First-principles data

When Ba2Pd6GaB in R-3m is calculated with DFT-r2SCAN, the ε2^inter(3 eV) is 10 and the ε2^inter(5 eV) is 5.7. When Na3Li5Cl8 in R-3m is calculated with r2SCAN + SOC, the SOC-induced valence-band spin splitting is 0.00 meV, the spin-splitting coefficient αVB is 0.00 eV Å, the spin splitting of the conduction band is 0.00 meV and the spin-splitting coefficient αCB is 0.00 eV Å. We ran r2SCAN+rVV10 on glassy (ZnO)0.864(Ga2O3)0.136 (remark: a learned potential made the glass) and found that its harmonic cV at 100 K is 0.234 J g⁻¹ K⁻¹, its harmonic cV at 150 K is 0.330 J g⁻¹ K⁻¹, its harmonic cV at 200 K is 0.403 J g⁻¹ K⁻¹, its harmonic cV at 250 K is 0.456 J g⁻¹ K⁻¹, its harmonic cV at 300 K is 0.495 J g⁻¹ K⁻¹ and its harmonic cV at 400 K is 0.543 J g⁻¹ K⁻¹. When cubic Na3SbSe4 is calculated with r2SCAN+rVV10, the 11 component of the elastic stiffness tensor in Voigt notation is 39.4 GPa, the 12 component of the elastic stiffness tensor in Voigt notation is 16.6 GPa and the 44 component of the elastic stiffness tensor in Voigt notation is 4.3 GPa. We ran DFT-r2SCAN on Y2IrInC in P4/mmm and found that its G-modulus is 49.9 GPa, its E is 130 GPa, its lateral contraction ratio ν is 0.31, its density ρ is 8.25 g/cc, its bulk modulus of elasticity is 102 GPa and its universal elastic anisotropy index is 2.2. We ran r2SCAN+U shifted to the HSE06 gap on Cs2LiFe3F12 in R-3m and found that its index of refraction at 589 nm for light polarized perpendicular to the c-axis is 1.52 and its refractive index along the c axis at 589 nm is 1.58. When LiIn in Fd-3m is calculated with rVV10 (remark: from a calculation that gave no moduli), the C11 is 29.6 GPa, the C12 is 32.0 GPa, the C13 is 32.0 GPa, the C33 is 29.6 GPa, the C44 is 19.4 GPa and the C66 is 19.4 GPa. As measured, it has a C11 of 55.89 GPa (single crystal, 293 K, ultrasonic), a C12 of 41.69 GPa (single crystal, 293 K, ultrasonic) and a C44 of 26.36 GPa (single crystal, 293 K, ultrasonic). When the (11-1) facet of Cu2HgSiTe3S in Cm (half a layer of Hg termination above S, from the bulk band edges) is calculated with r2SCAN+rVV10, the E_vac − E_VBM is 4.68 eV. We ran r2SCAN+rVV10 on GaSb3Se6 in Cmc2_1 and found that its mean Bader atomic volume of gallium is 15.1 Å^3, its mean Bader atomic volume of antimony is 24.9 Å^3 and its mean Bader atomic volume of selenium is 33.1 Å^3. When YSc2In in P4/mmm is calculated with DFT-r2SCAN, the ρλ along the worst axis is 29.4 ×10⁻¹⁶ Ω m² and the spin polarization P of the electric current is 28 %. We ran DFT-r2SCAN on B2 TiCo in Pm-3m and found that its K0 is 161 GPa. In the lab, TiCo (Pm-3m) shows a bulk modulus of 154 GPa. We ran r2SCAN with HSE06 band edges on a tin-for-tellurium substitution (SnTe) in P2Te2O9 in Cc (4a (0.03, 0.47, 0.06)) (remark: further charges may be stable) and found that its N_unpaired (q = 0) is 0.00, its N_unpaired (q = -1) is 1 and its N_unpaired (q = -2) is 0.00. When the (-111) facet of CuP15 in P-1 (P termination above P, CuP, P, P and 6 P, from the bulk band edges) is calculated with r2SCAN+rVV10, the conduction band minimum below the vacuum level is 3.99 eV. We ran r2SCAN + SOC on Na2RaCl4 in Cmcm and found that its SOC-induced valence-band spin splitting is 0.00 meV, its spin-splitting coefficient αVB is 0.00 eV Å, its spin splitting of the conduction band is 0.00 meV and its spin-splitting coefficient αCB is 0.00 eV Å. We ran r2SCAN+rVV10 on CsInThBr6 in P-31c and found that its Th 5f electron count per atom (filled states) is 0.6, its occupied Th 5f band center relative to the valence band maximum is -1.58 eV, its Br 4p electron count per atom (filled states) is 5.4 and its occupied Br 4p band center relative to the valence band maximum is -1.93 eV. When TaV5Mo2 in I4/mmm is calculated with DFT-r2SCAN, the ρλ along the worst axis is 6.10 ×10⁻¹⁶ Ω m² and the spin polarization P of the electric current is -1 %. When YMgCuP2 in P3m1 is calculated with DFT-r2SCAN, the maximum Pockels coefficient r_max is 2.81 pm/V, the largest product of the cubed refractive index and the Pockels coefficient is 118 pm/V and the largest n³r divided by the dielectric constant along the field is 5.02 pm/V. We ran r2SCAN + SOC on electrons in In2SiS3 in P-1 and found that its absolute Seebeck coefficient S(T = 300 K) at doping level N = 1e+18 cm⁻³ is -516 uV/K, its absolute Seebeck coefficient S(T = 300 K) at doping level N = 1e+19 cm⁻³ is -322 uV/K, its absolute Seebeck coefficient S(T = 300 K) at doping level N = 1e+20 cm⁻³ is -155 uV/K and its absolute Seebeck coefficient S(T = 300 K) at doping level N = 1e+21 cm⁻³ is -53 uV/K. We ran r2SCAN+U on CaSc2MoO6 in P1 and found that its Sc 3d electron count per atom (filled states) is 1.2, its occupied Sc 3d band center relative to the valence band maximum is -3.73 eV, its Mo 4d electron count per atom (filled states) is 3.7, its occupied Mo 4d band center relative to the valence band maximum is -3.55 eV, its O 2p electron count per atom (filled states) is 5.0 and its occupied O 2p band center relative to the valence band maximum is -3.27 eV. When TiNb2Mn3 in P4/mmm (+2.4% uniaxial strain along [001]) is calculated with DFT-r2SCAN, the cell volume per atom is 14.1 Å³ per atom. We ran DFT-r2SCAN on the (121) facet of Gd2AsO5 in P4/n and found that its E_vac − E_VBM is 5.91 eV. When Nb5Pd4Pt in P4/mmm is calculated with DFT-r2SCAN, the K0 is 213 GPa. When Sn(SeO3)2 in P2_1/c is calculated with DFT-r2SCAN, the high-frequency dielectric constant ε∞ is 3.35, the ε0 − ε∞ is 5.45, the refractive index n is 1.83, the birefringence Δn is 0.141, the normal-incidence reflectivity from ε∞ is 0.086 and the electronic part of the polarisability (αel) is 14.2 Å³ per formula unit. We ran DFT-r2SCAN on a dilute Ti impurity in NbAs in I4_1md (remark: it replaces Nb) and found that its enthalpy of dissolution per solute atom at saturation is 0.29 eV and its solute relaxation volume is -0.9 Å³ per solute atom. When a nanosheet of SnAt2 (two monolayers stacked with a 180° twist, astatine above tin) is calculated with MGGAC, the E_vac − E_VBM is 5.61 eV. When the Mo(111)/1L-HfSe2 junction is calculated with r2SCAN+rVV10, the unrelaxed work of adhesion is 1.782 J/m², the interlayer spacing at the contact is 1.916 Å, the contact work function is 3.979 eV and the E_vac(with sheet) − E_vac(without sheet) is 0.800 eV. When the (101) facet of Ba4Zr3TiO12 in P4/mmm (half a layer of BaO termination above ZrO2, BaO and ZrO2, from the bulk band edges) is calculated with DFT-HSE06, the conduction band minimum below the vacuum level is 1.96 eV. We ran HSE06 + SOC on holes in Cs2Li2TiO4 in P-1 (remark: The holes are so heavy that they may hop rather than move in bands, which the calculation assumes) and found that its absolute Seebeck coefficient S(T = 900 K) at doping level N = 1e+18 cm⁻³ is 812 uV/K, its absolute Seebeck coefficient S(T = 900 K) at doping level N = 1e+19 cm⁻³ is 614 uV/K, its absolute Seebeck coefficient S(T = 900 K) at doping level N = 1e+20 cm⁻³ is 415 uV/K and its absolute Seebeck coefficient S(T = 900 K) at doping level N = 1e+21 cm⁻³ is 218 uV/K. We ran DFT-r2SCAN on KHgInF6 in P-31c and found that its electron effective mass mn* (density of states) is 0.73 m₀, its electron effective density of states (Nc) at 300 K is 1.6e+19 cm⁻³, its energy of the next conduction band above the lowest one is 0.44 eV, its mh* is 36 m₀, its valence-band density-of-states effective mass is 35 m₀ and its Nv at 300 K is 5.2e+21 cm⁻³. We ran r2SCAN+rVV10 on C10H16ClNO4 in P2_1/m and found that its absolute value of eQV_zz/h at the chlorine nucleus is 1.55 MHz and its highest Cl NQR frequency is 0.778 MHz. We ran DFT-HSE06 on FeCo2AlC in P4/mmm ((100) biaxial strain, ε = +1%) (remark: doubtful: the reference from which the result counts may be unsound) and found that its strain energy is -28.46 meV/atom and its ⟨σ∥⟩ (tension positive) is 0.944 GPa. We ran r2SCAN+rVV10 on the Pd(100)/1L-phosphorene junction (remark: the sheet didn't stay whole) and found that its unrelaxed work of adhesion is 2.90 J/m², its interlayer spacing at the contact is 1.98 Å, its contact work function is 5.16 eV and its E_vac(with sheet) − E_vac(without sheet) is -0.612 eV.